Computed values

Task: estimate the r²SCAN result for YZrSi (yttrium zirconium silicide) (No. 129).
Answer: energy above hull 44 meV/atom, cohesive energy 5.54 eV/atom, states at Fermi level 0.71 per eV per atom, unenhanced Sommerfeld coefficient 5.01 mJ/(mol K²) and density 5.04 g/cm³

Task: estimate the r²SCAN result for the Ca-Ag-Au compound CaAgAu2 (No. 59).
Answer: energy above hull 63 meV/atom, cohesive energy 3.46 eV/atom, states at Fermi level 0.28 per eV per atom, unenhanced Sommerfeld coefficient 2.68 mJ/(mol K²), density 11.15 g/cm³ and formation energy with spin-orbit coupling -0.496 eV/atom

Task: estimate the r²SCAN result for the La-Ti-Pt-Al compound LaTiPt2Al (No. 119).
Answer: energy above hull 7 meV/atom, cohesive energy 5.81 eV/atom, states at Fermi level 0.94 per eV per atom, unenhanced Sommerfeld coefficient 11.05 mJ/(mol K²), density 9.99 g/cm³ and formation energy with spin-orbit coupling -1.099 eV/atom

Q: What does r²SCAN give for Mn4PaSnS8 (R3m)?
A: The energy above hull is 64 meV/atom, the cohesive energy is 4.40 eV/atom, the states at Fermi level is 0.15 per eV per atom, the unenhanced Sommerfeld coefficient is 5.0 mJ/(mol K²), the density is 4.45 g/cm³ and the formation energy with spin-orbit coupling is -1.109 eV/atom.

Q: What does r²SCAN give for the Fe-Rh-Ir compound Fe5RhIr6 (No. 65)?
A: The energy above hull is 39 meV/atom, the cohesive energy is 6.10 eV/atom, the states at Fermi level is 0.53 per eV per atom, the unenhanced Sommerfeld coefficient is 15.1 mJ/(mol K²), the density is 15.79 g/cm³ and the formation energy with spin-orbit coupling is -0.138 eV/atom.

Task: estimate the r²SCAN result for the La-Y-Cu compound LaY2Cu2 (No. 127).
Answer: energy above hull 97 meV/atom, cohesive energy 4.09 eV/atom, states at Fermi level 1.20 per eV per atom, unenhanced Sommerfeld coefficient 14.20 mJ/(mol K²) and density 6.04 g/cm³

Task: estimate the r²SCAN result for Sc4ZrIn2 (P-1).
Answer: energy above hull 101 meV/atom, cohesive energy 4.11 eV/atom, states at Fermi level 0.67 per eV per atom, unenhanced Sommerfeld coefficient 10.99 mJ/(mol K²) and density 5.08 g/cm³

Q: What does r²SCAN give for Hf4InSnC2 (hafnium indium tin carbide) (No. 187)?
A: The energy above hull is 0.0 meV/atom, the cohesive energy is 6.62 eV/atom, the states at Fermi level is 0.31 per eV per atom, the unenhanced Sommerfeld coefficient is 5.84 mJ/(mol K²), the density is 11.55 g/cm³ and the formation energy with spin-orbit coupling is -0.832 eV/atom.

Q: What does r²SCAN give for the Pa-Sc-Fe compound PaSc2Fe2 (No. 71)?
A: The energy above hull is 61 meV/atom, the cohesive energy is 4.79 eV/atom, the states at Fermi level is 0.56 per eV per atom, the unenhanced Sommerfeld coefficient is 6.60 mJ/(mol K²), the density is 8.01 g/cm³ and the formation energy with spin-orbit coupling is -0.041 eV/atom.

Q: What does r²SCAN give for Ca3Au2Ge3 (Cmcm)?
A: The energy above hull is 30 meV/atom, the cohesive energy is 3.84 eV/atom, the states at Fermi level is 0.34 per eV per atom, the unenhanced Sommerfeld coefficient is 6.40 mJ/(mol K²), the density is 6.88 g/cm³ and the formation energy with spin-orbit coupling is -0.764 eV/atom.

Q: What does r²SCAN give for Rh3PdSn2 (Pmc21)?
A: The energy above hull is 0.0 meV/atom, the cohesive energy is 4.91 eV/atom, the states at Fermi level is 0.50 per eV per atom, the unenhanced Sommerfeld coefficient is 7.02 mJ/(mol K²), the density is 11.31 g/cm³ and the formation energy with spin-orbit coupling is -0.414 eV/atom.

Q: What does r²SCAN give for Heusler PrCu2In?
A: The energy above hull is 48 meV/atom, the states at Fermi level is 0.32 per eV per atom, the unenhanced Sommerfeld coefficient is 3.00 mJ/(mol K²) and the density is 8.17 g/cm³.

Q: What does r²SCAN give for Zr2TiNiPd3As4 (No. 6)?
A: The energy above hull is 26 meV/atom, the cohesive energy is 4.89 eV/atom, the states at Fermi level is 0.16 per eV per atom, the unenhanced Sommerfeld coefficient is 4.2 mJ/(mol K²) and the density is 7.92 g/cm³.

Q: What does r²SCAN give for the Y-Co-Al compound Y12Co6Al (No. 204)?
A: The energy above hull is 19 meV/atom, the cohesive energy is 4.40 eV/atom, the states at Fermi level is 0.74 per eV per atom, the unenhanced Sommerfeld coefficient is 32.9 mJ/(mol K²) and the density is 5.25 g/cm³.

Task: estimate the r²SCAN result for TiAl3-type VPt3.
Answer: energy above hull 0.0 meV/atom, cohesive energy 5.95 eV/atom, states at Fermi level 0.72 per eV per atom, unenhanced Sommerfeld coefficient 6.80 mJ/(mol K²), density 17.93 g/cm³ and formation energy with spin-orbit coupling -0.504 eV/atom
Experimentally, it has a formation enthalpy of -110 kJ/mol (direct synthesis calorimetry at 1473 K).

Q: What does r²SCAN give for Re3As7 (rhenium arsenide) (No. 229)?
A: The energy above hull is 29 meV/atom, the cohesive energy is 4.35 eV/atom, the states at Fermi level is 0.58 per eV per atom, the unenhanced Sommerfeld coefficient is 13.8 mJ/(mol K²), the density is 10.58 g/cm³ and the formation energy with spin-orbit coupling is -0.055 eV/atom.
Experimentally, it has a formation enthalpy of -95.395 kJ/mol (single crystal, 298.15 K).

Q: What does r²SCAN give for Sc4Ru3Pd (P4/mmm)?
A: The energy above hull is 7 meV/atom, the cohesive energy is 5.60 eV/atom, the states at Fermi level is 0.49 per eV per atom, the unenhanced Sommerfeld coefficient is 9.28 mJ/(mol K²) and the density is 7.39 g/cm³.

Q: What does r²SCAN give for Pd4InSb3 (palladium indium antimonide) (No. 44)?
A: The energy above hull is 0.0 meV/atom, the cohesive energy is 3.78 eV/atom, the states at Fermi level is 0.38 per eV per atom, the unenhanced Sommerfeld coefficient is 7.12 mJ/(mol K²), the density is 9.23 g/cm³ and the formation energy with spin-orbit coupling is -0.469 eV/atom.

Task: estimate the r²SCAN result for Ni2VS4 (Imma).
Answer: energy above hull 19 meV/atom, cohesive energy 4.42 eV/atom, states at Fermi level 0.30 per eV per atom, unenhanced Sommerfeld coefficient 5.04 mJ/(mol K²) and density 4.41 g/cm³

Task: estimate the r²SCAN result for Y2Al3Ge (yttrium aluminum germanide) (No. 25).
Answer: energy above hull 54 meV/atom, cohesive energy 4.41 eV/atom, states at Fermi level 0.35 per eV per atom, unenhanced Sommerfeld coefficient 4.98 mJ/(mol K²) and density 4.28 g/cm³

Q: What does r²SCAN give for LaCuSi3 (lanthanum copper silicide) (No. 107)?
A: The energy above hull is 112 meV/atom, the cohesive energy is 4.78 eV/atom, the states at Fermi level is 0.39 per eV per atom, the unenhanced Sommerfeld coefficient is 4.60 mJ/(mol K²) and the density is 5.36 g/cm³.

Q: What does r²SCAN give for Eu2TcH6 (europium technetium hydride) (No. 225)?
A: The energy above hull is 0.0 meV/atom, the cohesive energy is 3.32 eV/atom, the states at Fermi level is 1.00 per eV per atom, the unenhanced Sommerfeld coefficient is 21.24 mJ/(mol K²) and the density is 6.68 g/cm³.

Task: estimate the r²SCAN result for the Ti-Ni-In compound TiNi6In (No. 123).
Answer: energy above hull 25 meV/atom, cohesive energy 4.64 eV/atom, states at Fermi level 0.64 per eV per atom, unenhanced Sommerfeld coefficient 12.00 mJ/(mol K²) and density 8.92 g/cm³

Task: estimate the r²SCAN result for the V-W-Cr compound VWCr2 (No. 123).
Answer: energy above hull 100 meV/atom, cohesive energy 4.85 eV/atom, states at Fermi level 0.50 per eV per atom, unenhanced Sommerfeld coefficient 4.76 mJ/(mol K²), density 10.65 g/cm³ and formation energy with spin-orbit coupling 0.061 eV/atom